crystal	space group	case	lab value	functional	remark	result
Ni (111) in contact with YAlO3 (100) (orthorhombic perovskite type)	-	-	-	r2SCAN+rVV10 with HSE06 band edges	-	barrier height ΦBn 3.34 eV
AlN	P42/mnm	-	AlN (P63mc): longitudinal speed of sound = 10.4 km/s, transverse speed of sound = 6.27 km/s (typical polycrystalline ceramic, density 3.23 g/cm3), mean speed of sound = 7.092 km/s (single crystal, average of measured single-crystal elastic constants); AlN (wurtzite, P63mc): Debye temperature = 1150 K	DFT (r2SCAN)	-	bulk-to-shear modulus ratio 1.82; longitudinal sound velocity 10.5 km s⁻¹; shear-wave speed cs 5.89 km s⁻¹; Debye sound velocity vD 6.55 km s⁻¹; ΘD 882 K; κ_min 2.5 W/mK
tetragonal Ti4Ru2NiAl9	P4mm, No. 99	under uniaxial strain of +1% in the [001] direction	-	HISS	-	cell volume per atom 14.6 A^3/atom
ZrOTe	P4/nmm	Zr vacancy, in the growth that favours it most	-	r2SCAN+rVV10 with HSE06 band edges	-	ΔHf (EF = E_VBM + Eg/2) 2.51 eV
monoclinic CsH2PO4 (cesium dihydrogen phosphate)	P21/c, No. 14	-	-	DFT (r2SCAN)	-	mh* along b 3.5 m₀; hole eff. mass (a direction) 15 m₀
monoclinic ScGaO3	C2/m, No. 12	Va_O⁰	-	DFT (r2SCAN)	-	ΔM_tot per vacancy 0.00 μB
monoclinic Al3Te2Se2	C2/m, No. 12	-	-	hybrid DFT (HSE06)	-	calculated energy gap 0.00 eV
KRbIn2As2O	Cm	+2.25% shear strain between [010] and [100]	-	hybrid DFT (HSE06)	-	lowest optical-branch frequency at the BZ center (negative for an imaginary mode) 59.85 cm-1
BaNiSn2	R-3m	on the lattice of BaPdSn2	-	DFT (r2SCAN)	-	electrical resistivity at 300 K 28.1 uOhm cm
monoclinic In3IBrCl	P21/m, No. 11	-	-	r2SCAN+rVV10	-	average atomic basin volume of indium from Bader analysis 28.4 Å^3; average atomic basin volume of iodine from Bader analysis 45.6 Å^3; average atomic basin volume of bromine from Bader analysis 35.5 Å^3; average atomic basin volume of chlorine from Bader analysis 27.8 Å^3
orthorhombic Mo5Cr3	Cmmm, No. 65	-	-	DFT-PBEsol	-	mean density of states in a window of roughly ±0.2 eV centred on EF 0.699 states/eV per atom
CaEr2S4	Pnma	-	density = 5.18 g/cm³ (orthorhombic)	DFT (r2SCAN)	-	G 35.9 GPa; tensile modulus 92.0 GPa; Poisson's ratio ν 0.28; crystallographic density Dx 5.16 g/cc; incompressibility K 69.7 GPa; A^U 0.51
tetragonal Hf2FeCo2IrAl2	P-4m2, No. 115	-	-	DFT (r2SCAN)	-	maximum integrated spin magnetization within an atomic sphere 1.22 μB
rhombohedral In5Ga3N4As4	R3m, No. 160	-	-	GAM	doubtful: it includes the strain energy of another functional's geometry	heat of formation 0.26 eV atom⁻¹
Ta3FeAl2C	Fd-3m	-	-	DFT (r2SCAN)	-	elastic stiffness C11 429 GPa; elastic stiffness C12 98.1 GPa; elastic stiffness C44 155 GPa
monoclinic MgMoSe4	P2/c, No. 13	-	-	DFT-PBEsol	-	cell volume per atom 22.8 A^3/atom